* Ag₉In₄ with Pt substituted for 7 of the 36 Ag atoms and Al for 3 of the 16 In atoms: r²SCAN (remark: it fails the test of stability) relative formation volume ΔVf/V_elements -5.24 %, enthalpy of formation from the elements -0.197 eV/atom, energy relative to competing phases 0.093 eV/atom
* Li4Pa3ZrSe8 (R-3m): r²SCAN hull distance 39 meV per atom, cohesive energy 4.72 eV per atom, density of states at the Fermi level 0.39 per eV per atom, γ_band 14.6 mJ/(mol K²), crystallographic density Dx 6.58 g cm⁻³, ΔEf with SOC -1.503 eV per atom
* V₂CdO₄ (Cmcm): PBEsol+DMFT (remark: not the ground state) electronic heat capacity coefficient 39.431 mJ/(mol K²)
* CoTi₂ (I4/mmm): PBEsol+DMFT electronic heat capacity coefficient 10.116 mJ/(mol K²) [measured: CoTi2 (Fd-3m): Sommerfeld coefficient 5.85 mJ/(mol K²) (by heat capacity, on a single crystal)]
* TiBi₃O₇ (C222₁): r²SCAN hull distance 68 meV per atom, cohesive energy 4.61 eV per atom, density of states at the Fermi level 0.38 per eV per atom, γ_band 9.9 mJ/(mol K²), crystallographic density Dx 8.48 g cm⁻³, ΔEf with SOC -1.615 eV per atom
* Sn₆Au₂PtPd (P2₁/c): r²SCAN hull distance 59 meV per atom, cohesive energy 3.85 eV per atom, density of states at the Fermi level 0.32 per eV per atom, γ_band 7.6 mJ/(mol K²), crystallographic density Dx 10.25 g cm⁻³, ΔEf with SOC -0.228 eV per atom
* pure Pt₅Al₃: r²SCAN relative formation volume ΔVf/V_elements -6.42 %, enthalpy of formation from the elements -741.20 kJ/mol, energy relative to competing phases -2.48 kJ/mol, Young modulus 195.900 GPa, volume modulus of elasticity 220.0 GPa, shear modulus G 72.5 GPa
* InNi5 (P-62m): PBEsol+DMFT electronic heat capacity coefficient 59.742 mJ/(mol K²)
* Rb2AgTaS4 (Fddd): r2SCAN+rVV10 S_vib at 50 K 67.2 J/(mol K), S_vib at 100 K 143.2 J/(mol K), S_vib at 200 K 249.6 J/(mol K), S_vib at 298 K 320.8 J/(mol K), S_vib at 600 K 454.4 J/(mol K), S_vib at 1000 K 555.2 J/(mol K)
* β-TeO₃, pressure: 2 GPa: GGA-PBEsol lowest q = 0 optical phonon frequency ν_opt (minus sign if imaginary) 198.9 cm-1, mean coefficient of linear thermal expansion at T = 300 K 7.784 ppm/°C, basal-plane linear expansion coefficient α⊥ at 300 K 8.835 ppm/°C, c-axis coefficient of thermal expansion (CTE) at 300 K 5.681 ppm/°C, Grüneisen γ(300 K) 0.902, Cp at 300 K 72.80 J/(mol K)
* Nb₂LaSrO₆ (I4̄2m): PBEsol+DMFT electronic heat capacity coefficient 14.24 mJ/(mol K²)
* Ir₂Mo (Cmcm): r²SCAN hull distance 12 meV per atom, cohesive energy 6.98 eV per atom, density of states at the Fermi level 0.65 per eV per atom, γ_band 4.62 mJ/(mol K²), crystallographic density Dx 18.33 g cm⁻³, ΔEf with SOC -0.348 eV per atom
* Ca2NiIr2 (Immm): r²SCAN hull distance 34 meV per atom, cohesive energy 5.01 eV per atom, density of states at the Fermi level 0.43 per eV per atom, γ_band 5.10 mJ/(mol K²), crystallographic density Dx 8.83 g cm⁻³, ΔEf with SOC -0.395 eV per atom
* I₂O₅ (P2₁/c): r2SCAN+rVV10 S_vib at 50 K 19.6 J/(mol K), S_vib at 100 K 53.9 J/(mol K), S_vib at 200 K 116.2 J/(mol K), S_vib at 298 K 165.9 J/(mol K), S_vib at 600 K 270.9 J/(mol K), S_vib at 1000 K 356.3 J/(mol K)
* HfPd7Sb2 (I4/mmm): r²SCAN hull distance 30 meV per atom, cohesive energy 4.61 eV per atom, density of states at the Fermi level 0.31 per eV per atom, γ_band 7.2 mJ/(mol K²), crystallographic density Dx 10.83 g cm⁻³, ΔEf with SOC -0.585 eV per atom
* Au₂Th₃Si₄ (C2/m): r²SCAN hull distance 0.0 meV per atom, cohesive energy 5.65 eV per atom, density of states at the Fermi level 0.26 per eV per atom, γ_band 5.58 mJ/(mol K²), crystallographic density Dx 10.26 g cm⁻³, ΔEf with SOC -0.863 eV per atom
* Sn₄PtNi₂ (R3̄m): r²SCAN hull distance 2 meV per atom, cohesive energy 4.31 eV per atom, density of states at the Fermi level 0.31 per eV per atom, γ_band 5.11 mJ/(mol K²), crystallographic density Dx 9.77 g cm⁻³, ΔEf with SOC -0.294 eV per atom
* TaMnSi (Amm2): r²SCAN hull distance 24 meV per atom, cohesive energy 5.84 eV per atom, density of states at the Fermi level 0.50 per eV per atom, γ_band 3.54 mJ/(mol K²), crystallographic density Dx 10.4 g cm⁻³, ΔEf with SOC -0.556 eV per atom
* MgRhAl5 (P4/mmm): r²SCAN hull distance 45 meV per atom, cohesive energy 3.95 eV per atom, density of states at the Fermi level 0.31 per eV per atom, γ_band 5.04 mJ/(mol K²), crystallographic density Dx 3.70 g cm⁻³
* Pt₅NbTi₆ (P2/m): r²SCAN hull distance 59 meV per atom, cohesive energy 6.07 eV per atom, density of states at the Fermi level 0.67 per eV per atom, γ_band 18.8 mJ/(mol K²), crystallographic density Dx 11.87 g cm⁻³, ΔEf with SOC -0.825 eV per atom
* amorphous 78.6In₂O₃·10.7SiO₂·10.7ZnO: r2SCAN+rVV10 (remark: a learned potential made the glass) vibrational entropy at 300 K 2.65 k_B per atom, E_ZPE 62.7 meV per atom
* VNb₂Te₄Se₂ (P3m1): r2SCAN+rVV10 hull distance 141 meV per atom, cohesive energy 4.35 eV per atom, density of states at the Fermi level 0.38 per eV per atom, γ_band 8.01 mJ/(mol K²), crystallographic density Dx 6.45 g cm⁻³, ΔEf with SOC -0.585 eV per atom
* NiLiPO₄ (Pnma): r2SCAN+U, quasi-harmonic to first order, at constant pressure, with the electrons' part, if any heat capacity at constant pressure at 300 K (r2SCAN+U) 120.4 J/(mol K)
* Zn₄CuMg₅ (P4/mmm): r²SCAN hull distance 73 meV per atom, cohesive energy 1.90 eV per atom, density of states at the Fermi level 0.31 per eV per atom, γ_band 7.2 mJ/(mol K²), crystallographic density Dx 4.39 g cm⁻³
* Cd₂LiCs₃F₉ (P3̄m1): r²SCAN hull distance 33 meV per atom, cohesive energy 3.53 eV per atom, density of states at the Fermi level 0.21 per eV per atom, γ_band 7.7 mJ/(mol K²), crystallographic density Dx 5.27 g cm⁻³
* Al₁₁Mn₁₃Cu₄Te₃₂ (P4̄): r2SCAN+rVV10, harmonic upper-to-lower edge frequency ratio of the lowest phonon band gap (r2SCAN, 1 if no gap) 1.09, r2SCAN ZPE 27.3 meV per atom, entropy of lattice vibrations at 298 K at the r2SCAN level 2388 J/(mol K)
* Sn₈PbBe₇As₁₆ (I4̄): r2SCAN, harmonic, at constant volume CV(298 K) from r2SCAN harmonic phonons 714 J/(mol K)
* Cr₄AlCuS₈ (F4̄3m): r²SCAN S_vib at 50 K 15 J/(mol K), S_vib at 100 K 74 J/(mol K), S_vib at 200 K 214 J/(mol K), S_vib at 298 K 326 J/(mol K), S_vib at 600 K 553 J/(mol K), S_vib at 1000 K 727 J/(mol K)
* SrF₂ (P6̄2m): r²SCAN heat capacity at 50 K and constant volume 14.4 J/(mol K), heat capacity at 100 K and constant volume 38.4 J/(mol K), heat capacity at 200 K and constant volume 60.6 J/(mol K), heat capacity at 298 K and constant volume 67.8 J/(mol K), heat capacity at 600 K and constant volume 72.9 J/(mol K), heat capacity at 1000 K and constant volume 74.1 J/(mol K) [measured: SrF2 (Fm-3m): heat capacity 69.9 J/(mol K) (polycrystal, cast)]
* Pb2Y2O7 (Fd-3m): r2SCAN, quasi-harmonic to first order, at constant pressure, with the electrons' part, if any CP (r²SCAN, T = 300 K) 229 J/(mol K)
* Mo₂VPt₂Se₁₀ (P3̄m1): PBEsol+DMFT electronic heat capacity coefficient 32.76 mJ/(mol K²)
* Zn₄B₆O₁₂Se (I4̄3m): r²SCAN S_vib at 50 K 14 J/(mol K), S_vib at 100 K 64 J/(mol K), S_vib at 200 K 184 J/(mol K), S_vib at 298 K 297 J/(mol K), S_vib at 600 K 582 J/(mol K), S_vib at 1000 K 844 J/(mol K)